Calculated properties

At the PBEsol level, KFeO3 (#221) (remark: doubtful) shows a c12 of 63.86 GPa.
At the rVV10 level, UIn3 (#221) (remark: not the ground state) shows a c12 of 42.84 GPa, a c44 of 44.92 GPa, a largest local spin magnetic moment μ_spin of 2.399 Bohr magnetons, a νH of 0.247, a longitudinal wave velocity of the polycrystalline aggregate of 3.475 km/s and a transverse acoustic velocity vT in polycrystalline form of 2.014 km/s. Measurements on it find an ordered moment of 1 μB (AuCu3 type, for U, neutron diffraction or Mössbauer).
At the PBEsol level, γ-Ni shows a c12 of 186.1 GPa, a c44 of 151.1 GPa, a largest local spin magnetic moment μ_spin of 0.676 Bohr magnetons, a νH of 0.295, a longitudinal wave velocity of the polycrystalline aggregate of 6.356 km/s and a transverse acoustic velocity vT in polycrystalline form of 3.426 km/s. When it is measured, the C12 is 150 GPa (10 MHz pulse-echo), the C44 is 125 GPa (fcc), the ordered moment is 0.6 μB (for Ni, reduced to saturation at 0 K), the Poisson's ratio is 0.31 (fcc), the longitudinal speed of sound is 6.04 km/s (polycrystal, 295 K) and the transverse speed of sound is 2960 m/s (from measured elastic properties).
According to PBEsol, CoNiAl (#107) has a c12 of 147.8 GPa, a c13 of 180.5 GPa, a c33 of 206.7 GPa, a c44 of 147.2 GPa, a largest local spin magnetic moment μ_spin of 0.632 Bohr magnetons and a magnetocrystalline anisotropy energy (positive for an easy axis) of -0.077 meV per atom.